Calculated properties

When ZrCoCuIn (F-43m) is calculated with r²SCAN, the formation energy per atom is -0.3 eV atom⁻¹.
We ran r²SCAN on K3ScCr2Se6 (C2/m, no. 12) and found that its average K Bader charge is 0.78 e, its average Sc Bader charge is 1.82 e, its average Cr Bader charge is 1.30 e and its average Se Bader charge is -1.13 e.
When CaTa4O11 (P6322, no. 182) is calculated with HSE, the calculated band gap Eg is 5.2 eV. Experimentally, it has a band gap of 4.4 eV (powder).
We ran r²SCAN on Zr3Ni2In3 (P-62m, no. 189) and found that its reflectivity for light of wavelength 450 nm is 50 %, its reflectivity for light of wavelength 550 nm is 56 %, its reflectivity for light of wavelength 633 nm is 53 % and its reflectivity for light of wavelength 650 nm is 53 %.
We ran r2SCAN+rVV10 on silver antimony selenide (C2/c, no. 15) and found that its mean Bader atomic volume of silver is 21.3 Å^3, its mean Bader atomic volume of antimony is 24.6 Å^3 and its mean Bader atomic volume of selenium is 27.7 Å^3.
When Mg(ClO4)2·2H2O (C2/m, no. 12) is calculated with r2SCAN+SOC, the magnitude of the valence-band spin splitting is 0.00 meV, the valence-band spin-splitting coefficient α is 0.00 eV Å, the conduction-electron spin splitting is 0.00 meV and the spin-splitting coefficient αCB is 0.00 eV Å.
We ran HSE on Ca2MgPN (P4/mmm, no. 123) and found that its calculated lowest direct bandgap is 0.33 eV, its calculated fundamental gap including spin–orbit effects is 0.33 eV and its calculated SOC-corrected minimum direct gap is 0.33 eV.
When Zr2(PO2F2)2(PO3F)(PO4)F (P21/m) is calculated with r2SCAN+rVV10, the formation energy per atom is -3.0 eV atom⁻¹.
When potassium tetrathionate (Cc, no. 9) is calculated with HSE, the calculated lowest direct bandgap is 5.15 eV and the calculated fundamental gap including spin–orbit effects is 5.12 eV.
When N on the O site (NO) in HgZn3O4 (Pmn21, no. 31) is calculated with r2SCAN, against HSE06's band edges, the donor ionization energy is 0.79 eV, the defect acceptor level above the valence band edge is 1.07 eV and the depth of the deepest CTL from the closest band edge is 0.44 eV.
When Sr2GaSbTe5 (Cmc21, no. 36) is calculated with r2SCAN+rVV10, the bulk elastic modulus is 37 GPa.
When ZnSe/Zn0.1875Mg0.8125S on GaAs(001) is calculated with HSE06+SOC, the band offset CBM(Zn0.1875Mg0.8125S) − CBM(ZnSe) is 0.439 eV, the band offset VBM(ZnSe) − VBM(Zn0.1875Mg0.8125S) is 1.402 eV, the calculated bandgap of ZnSe is 2.318 eV and the calculated bandgap of Zn0.1875Mg0.8125S is 4.159 eV.
We ran r²SCAN on Zr2NiN (Cmcm, no. 63) and found that its shear modulus is 68.1 GPa, its Young's modulus of elasticity is 182 GPa, its negative ratio of transverse to axial strain is 0.33, its D_calc is 7.32 g/cc, its bulk modulus B is 182 GPa and its A^U is 1.1.
We ran r²SCAN on LaPbSbO6 (P312) (-1% biaxial strain in the (11-20) plane) and found that its lowest Γ-point phonon frequency excluding acoustic modes (imaginary reported as negative) is 88.88 cm⁻¹, its direction-averaged optical dielectric constant is 4.098 and its n_avg (long-wavelength limit, mean over directions) is 2.024.
When hafnium diphosphide (P4/nmm, no. 129) is calculated with r²SCAN, the electric field gradient Vzz at Hf is 2.69 ×10²¹ V/m², the asymmetry parameter of the electric field gradient at Hf is 0.00, the absolute value of eQV_zz/h at the hafnium nucleus is 219 MHz and the Hf NQR frequency ν_NQR (highest line) is 46.9 MHz.
We ran r2SCAN+U+rVV10 on BaV2Cl6 (P-31m, no. 162) and found that its absolute value of eQV_zz/h at the vanadium nucleus is 0.403 MHz, its V NQR frequency ν_NQR (highest line) is 0.086 MHz, its electric field gradient Vzz at Cl is -6.42 ×10²¹ V/m², its asymmetry parameter of the electric field gradient at Cl is 0.21, its absolute value of eQV_zz/h at the chlorine nucleus is 12.7 MHz and its Cl NQR frequency ν_NQR (highest line) is 6.38 MHz.